Simulation summary

SrFe2PAs (I4mm); PET-OMAD-S (machine-learned potential); wavenumber of the lowest-lying optical phonon at the Brillouin zone centre (negative if imaginary): 123.5 cm^-1; mean linear expansion coefficient α at 300 K: 12.48 10⁻⁶/K; Grüneisen parameter at 300 K: 1.178; Cp (300 K): 113.05 J/(mol K); S(298.15 K): 141.55 J/(mol K)
ordered Ga0.5Al0.5As0.5Sb0.5 (P3m1); DFT (PBEsol); wavenumber of the lowest-lying optical phonon at the Brillouin zone centre (negative if imaginary): 47.73 cm^-1; mean linear expansion coefficient α at 300 K: 4.687 10⁻⁶/K; linear thermal expansion coefficient perpendicular to the c axis at 300 K: 4.723 10⁻⁶/K; CTE ∥ c at 300 K: 4.615 10⁻⁶/K; Grüneisen parameter at 300 K: 0.572; Cp (300 K): 46.24 J/(mol K)
Cu3In (Pm-3m); DFT (r2SCAN); wavenumber of the lowest-lying optical phonon at the Brillouin zone centre (negative if imaginary): 110.5 cm^-1; mean linear expansion coefficient α at 300 K: 18.64 10⁻⁶/K; Grüneisen parameter at 300 K: 2.502; Cp (300 K): 100.88 J/(mol K); S(298.15 K): 152.92 J/(mol K)
B20 cobalt monosilicide (CoSi) (P2_13); DFT (r2SCAN); wavenumber of the lowest-lying optical phonon at the Brillouin zone centre (negative if imaginary): 207.9 cm^-1; mean linear expansion coefficient α at 300 K: 8.222 10⁻⁶/K; Grüneisen parameter at 300 K: 1.848; Cp (300 K): 42.50 J/(mol K); S(298.15 K): 39.54 J/(mol K) [measured: linear thermal expansion coefficient 11.1 10⁻⁶/K (293 to 1073 K), heat capacity 43.6 J/(mol K) (298 K), standard entropy 42.7 J/(mol K) (298 K)]
RbLaO2 (R-3m); PET-OMAD-S (machine-learned potential); wavenumber of the lowest-lying optical phonon at the Brillouin zone centre (negative if imaginary): 74.33 cm^-1; mean linear expansion coefficient α at 300 K: 6.076 10⁻⁶/K; linear thermal expansion coefficient perpendicular to the c axis at 300 K: -1.405 10⁻⁶/K; CTE ∥ c at 300 K: 21.04 10⁻⁶/K; Grüneisen parameter at 300 K: 0.796; Cp (300 K): 92.76 J/(mol K)
GaAlTe3 (R3c); DFT (PBEsol); wavenumber of the lowest-lying optical phonon at the Brillouin zone centre (negative if imaginary): 53.12 cm^-1; mean linear expansion coefficient α at 300 K: 13.15 10⁻⁶/K; Grüneisen parameter at 300 K: 1.469; Cp (300 K): 122.05 J/(mol K); S(298.15 K): 205.90 J/(mol K)
half-Heusler lanthanum platinum bismuthide (LaPtBi); DFT (PBEsol); wavenumber of the lowest-lying optical phonon at the Brillouin zone centre (negative if imaginary): 89.59 cm^-1; mean linear expansion coefficient α at 300 K: 11.47 10⁻⁶/K; Grüneisen parameter at 300 K: 2.033; Cp (300 K): 74.94 J/(mol K); S(298.15 K): 139.56 J/(mol K)
TeO2 (P212121); DFT (PBEsol); wavenumber of the lowest-lying optical phonon at the Brillouin zone centre (negative if imaginary): 57.80 cm^-1; mean linear expansion coefficient α at 300 K: 12.62 10⁻⁶/K; Grüneisen parameter at 300 K: 0.424; Cp (300 K): 59.70 J/(mol K); S(298.15 K): 72.12 J/(mol K) [measured: TeO2 (P41212): heat capacity 63.9 J/(mol K) (298 K), standard entropy 16.99 cal/(mol K) (298 K); TeO2 (P43212): Grüneisen parameter 0.9 (295 K, from thermal expansion and heat capacity); TeO2 (amorphous): linear thermal expansion coefficient 17 10⁻⁶/K]
ordered In0.25Al0.75P0.75As0.25 (Pmm2); DFT (r2SCAN); wavenumber of the lowest-lying optical phonon at the Brillouin zone centre (negative if imaginary): 76.25 cm^-1; mean linear expansion coefficient α at 300 K: 3.839 10⁻⁶/K; Grüneisen parameter at 300 K: 0.589; Cp (300 K): 42.86 J/(mol K); S(298.15 K): 49.22 J/(mol K)
MoPd (Pmma); DFT (r2SCAN); wavenumber of the lowest-lying optical phonon at the Brillouin zone centre (negative if imaginary): 93.90 cm^-1; mean linear expansion coefficient α at 300 K: 8.171 10⁻⁶/K; Grüneisen parameter at 300 K: 2.278; Cp (300 K): 49.00 J/(mol K); S(298.15 K): 64.98 J/(mol K)
PdAg (Pmmn); DFT (PBEsol); wavenumber of the lowest-lying optical phonon at the Brillouin zone centre (negative if imaginary): 75.00 cm^-1; mean linear expansion coefficient α at 300 K: 12.66 10⁻⁶/K; Grüneisen parameter at 300 K: 2.291; Cp (300 K): 50.12 J/(mol K); S(298.15 K): 75.62 J/(mol K)
VAs2 (C2/m); PET-OMAD-S (machine-learned potential); wavenumber of the lowest-lying optical phonon at the Brillouin zone centre (negative if imaginary): 143.6 cm^-1; mean linear expansion coefficient α at 300 K: 8.206 10⁻⁶/K; Grüneisen parameter at 300 K: 1.264; Cp (300 K): 69.03 J/(mol K); S(298.15 K): 82.44 J/(mol K)
D019 YMg3 (P6_3/mmc); PET-OMAD-S (machine-learned potential); wavenumber of the lowest-lying optical phonon at the Brillouin zone centre (negative if imaginary): 72.88 cm^-1; mean linear expansion coefficient α at 300 K: 20.06 10⁻⁶/K; linear thermal expansion coefficient perpendicular to the c axis at 300 K: 14.76 10⁻⁶/K; CTE ∥ c at 300 K: 30.65 10⁻⁶/K; Grüneisen parameter at 300 K: 1.477; Cp (300 K): 96.80 J/(mol K)
ordered In0.5Al0.5S (Cc); PET-OMAD-S (machine-learned potential); wavenumber of the lowest-lying optical phonon at the Brillouin zone centre (negative if imaginary): 45.67 cm^-1; mean linear expansion coefficient α at 300 K: 17.66 10⁻⁶/K; Grüneisen parameter at 300 K: 1.084; Cp (300 K): 45.46 J/(mol K); S(298.15 K): 69.78 J/(mol K)
ordered Ga0.2Al0.8As0.4P0.6 (I-4m2); DFT (PBEsol); wavenumber of the lowest-lying optical phonon at the Brillouin zone centre (negative if imaginary): 70.52 cm^-1; mean linear expansion coefficient α at 300 K: 3.051 10⁻⁶/K; Grüneisen parameter at 300 K: 0.440; Cp (300 K): 43.00 J/(mol K); S(298.15 K): 51.24 J/(mol K)
Mg3CdO4 (Pmmm); DFT (r2SCAN); wavenumber of the lowest-lying optical phonon at the Brillouin zone centre (negative if imaginary): 114.9 cm^-1; mean linear expansion coefficient α at 300 K: 11.51 10⁻⁶/K; Grüneisen parameter at 300 K: 1.778; Cp (300 K): 161.20 J/(mol K); S(298.15 K): 144.64 J/(mol K)
hcp Pb (P63/mmc); DFT (PBEsol); wavenumber of the lowest-lying optical phonon at the Brillouin zone centre (negative if imaginary): 26.75 cm^-1; mean linear expansion coefficient α at 300 K: 25.40 10⁻⁶/K; linear thermal expansion coefficient perpendicular to the c axis at 300 K: 25.93 10⁻⁶/K; CTE ∥ c at 300 K: 24.33 10⁻⁶/K; Grüneisen parameter at 300 K: 2.618; Cp (300 K): 26.69 J/(mol K) [measured: Pb (Fm-3m): heat capacity 26.7 J/(mol K) (labelled c_v); Pb (fcc, Fm-3m): Grüneisen parameter 2.73; Pb (phase not stated): linear thermal expansion coefficient 29 10⁻⁶/K (273 to 373 K, mean coefficient), linear thermal expansion coefficient 29 10⁻⁶/K (273 to 373 K, mean, from total elongation 0-100 °C)]
Ta3W5 (Im-3m); DFT (r2SCAN); wavenumber of the lowest-lying optical phonon at the Brillouin zone centre (negative if imaginary): 144.1 cm^-1; mean linear expansion coefficient α at 300 K: 5.027 10⁻⁶/K; Grüneisen parameter at 300 K: 1.718; Cp (300 K): 194.32 J/(mol K); S(298.15 K): 269.84 J/(mol K)
Au3TaTe4 (P-43m); DFT (r2SCAN); wavenumber of the lowest-lying optical phonon at the Brillouin zone centre (negative if imaginary): 34.39 cm^-1; Grüneisen parameter at 300 K: 0.808; Cp (300 K): 196.00 J/(mol K); S(298.15 K): 377.84 J/(mol K)
Ba2CuO3 (Immm); DFT (PBEsol); wavenumber of the lowest-lying optical phonon at the Brillouin zone centre (negative if imaginary): 88.08 cm^-1; mean linear expansion coefficient α at 300 K: 15.44 10⁻⁶/K; Grüneisen parameter at 300 K: 1.926; Cp (300 K): 137.58 J/(mol K); S(298.15 K): 176.28 J/(mol K)
Ta2NbRu (Fm-3m); DFT (r2SCAN); wavenumber of the lowest-lying optical phonon at the Brillouin zone centre (negative if imaginary): 156.9 cm^-1; mean linear expansion coefficient α at 300 K: 6.015 10⁻⁶/K; Grüneisen parameter at 300 K: 1.756; Cp (300 K): 96.92 J/(mol K); S(298.15 K): 131.88 J/(mol K)
CuAl5 (C2/m); DFT (PBEsol); wavenumber of the lowest-lying optical phonon at the Brillouin zone centre (negative if imaginary): 100.7 cm^-1; mean linear expansion coefficient α at 300 K: 19.90 10⁻⁶/K; Grüneisen parameter at 300 K: 2.244; Cp (300 K): 143.88 J/(mol K); S(298.15 K): 176.64 J/(mol K)
chalcopyrite copper indium disulfide (CuInS2); DFT (PBEsol); wavenumber of the lowest-lying optical phonon at the Brillouin zone centre (negative if imaginary): 72.31 cm^-1; mean linear expansion coefficient α at 300 K: 6.744 10⁻⁶/K; Grüneisen parameter at 300 K: 0.836; Cp (300 K): 91.88 J/(mol K); S(298.15 K): 132.48 J/(mol K)
AgGa3As2Se2 (P-4m2); PET-OMAD-S (machine-learned potential); wavenumber of the lowest-lying optical phonon at the Brillouin zone centre (negative if imaginary): 41.53 cm^-1; mean linear expansion coefficient α at 300 K: 7.655 10⁻⁶/K; Grüneisen parameter at 300 K: 0.833; Cp (300 K): 189.84 J/(mol K); S(298.15 K): 297.52 J/(mol K)